double perovskite strontium aluminum tantalate [Fm-3m, cubic] by PBEsol → volume 11.8 Å3/atom
Li2ZnGeTe4 [I-42m] by SevenNet-l3i5 (machine-learned potential) → volume 30.1 Å3/atom
InZrCu4 [F-43m] by PBEsol → volume 14.3 Å3/atom
YZrAsS5 [Pna21, orthorhombic] by r2SCAN+rVV10 → volume 20.2 Å3/atom
Cd2Zn3Se3Te2 [R3m, rhombohedral], at 1.5 GPa by r²SCAN → volume 26.7 Å3/atom
BaMgB2O5 [C2, monoclinic], (100) plane strained biaxially by -1% by PBEsol → volume 12.8 Å3/atom
Tl3La3NpS8 [R-3m] by r2SCAN+rVV10 → volume 30.2 Å3/atom
Hf2ZrTiN4 [Cmmm, orthorhombic] by PET-MAD-S 1.6 (machine-learned potential) → volume 11.3 Å3/atom
Al2TeSe4 [I4/m, tetragonal], (001) plane strained biaxially by +1% by PET-MAD-S 1.6 (machine-learned potential) → volume 27.4 Å3/atom
NaGeAsO5 [C2/c, monoclinic] by r²SCAN → volume 10.8 Å3/atom
Ga3Al5PAs7 [Pm, monoclinic] by HSE06 → volume 22.5 Å3/atom
CrB-type manganese monoboride by r²SCAN → volume 8.3 Å3/atom [measured: MnB (Pnma): volume = 8.58 Å³/atom (diffraction)]